Laboratory data

- SmBi2ClO4 (P4/mmm, Z = 1, diffraction): volume of the conventional unit cell (lab-measured) 135 Å³